First-principles data

B1WC predicts that neutral V_Zr in CuI6Zr in C2 (32-atom simulation cell) (remark: doubtful) has a computed widest gap in the density of states around EF of 0.818 eV.
r2SCAN gives Mg5Rh2AgIn2 in P4/mbm an unscreened intraband plasma energy of 4.32 eV, a smallest principal Drude plasma energy ħω_p of 3.24 eV, an energy of the lowest plasmon mode of 12.25 eV, a plasmonic FOM (−Re ε/Im ε) at 633 nm of 0.67, a solar absorptance of an opaque sample of 31 % and a T_vis of a 10 nm film of 27 %.
PBEsol gives KRbSnZn in P2_1/m (ε_biax = +3.6% in the (001) plane, all other strains zero) a strain energy per atom of 7.933 meV per atom and an average in-plane normal stress (+ tensile, − compressive) of 0.894 GPa.
HSE06 gives ordered Sr0.5Ca1.5Si in P2_1/m a computed minimum direct band gap of 0.78 eV.
r2SCAN+rVV10 gives GeO in Pca21 (remark: without LO-TO splitting) a highest phonon wavenumber at q = 0 (without LO–TO splitting) of 582 cm-1.
r2SCAN+rVV10 gives InSe3Y in R3m (T/K = 300) a cubic anharmonic force as a percentage of the harmonic force at classical thermal displacements of 20, a percentage contribution of four-phonon processes to the scattering of heat-carrying phonons of 11 and an off-diagonal contribution to lattice thermal conductivity in percent of 1.
optB88-vdW gives TiVCSi in P-3m1 a density of states within about 0.2 eV of the Fermi energy of 0.451 states/eV per atom.
M06 gives lonsdaleite germanium (-2% [1-100] uniaxial strain) a computed smallest direct gap of 0.826 eV.
r2SCAN+rVV10 gives ordered Ta0.5Nb0.5Se2 in P-6m2 a magnitude of the Ta spin magnetic moment with spin-orbit coupling of 0.00 μB.
r2SCAN+rVV10 gives MgNb2Ni3 in P4/mmm (biaxial ε∥ = +0.8%, (001) plane) a density of states within about 0.2 eV of the Fermi energy of 0.721 states/eV per atom.
r2SCAN+rVV10 predicts that CeGdSi2I2 in P3m1 has a Fermi-level DOS including spin-orbit effects of 0.39 per eV per atom.
r2SCAN+rVV10 gives C18H12Br2 in P2_1/c a Pugh's ductility index (B/G) of 2.61, a speed of longitudinal sound waves of 3.23 km s⁻¹, a speed of sound (transverse waves) of 1.63 km s⁻¹, a vm of 1.82 km s⁻¹, a Debye temperature of 247 K and a κph,min of 0.75 W/(m K).
As measured, MnCoNiAl (alloy, Pm-3m) has a saturation moment per atom of 1.17 μB (0 K, VSM at 1.5 T). MS-PBEl gives MnCoNiAl in F-43m a net magnetization of 1.25 μB per atom.
r2SCAN+U+rVV10 gives Cl13Fe2 in P-1 an E_form of -0.49 eV atom⁻¹.
HSE06 gives F_O–N_O in zircon-type hafnium(IV) silicate a metastable (+4/+3) transition level above the valence band of 0.21 eV, a metastable (+4/+3) transition level below the conduction band of 7.03 eV, a metastable (0/-1) acceptor level above the valence band of 6.74 eV and a metastable (0/-1) acceptor level below the conduction band of 0.50 eV.
r2SCAN gives Ba2In6Ir in P-3m1 a mean net atomic charge of Ba from Bader analysis of 1.14 e, a mean net atomic charge of Ir from Bader analysis of -1.34 e and a mean net atomic charge of In from Bader analysis of -0.16 e.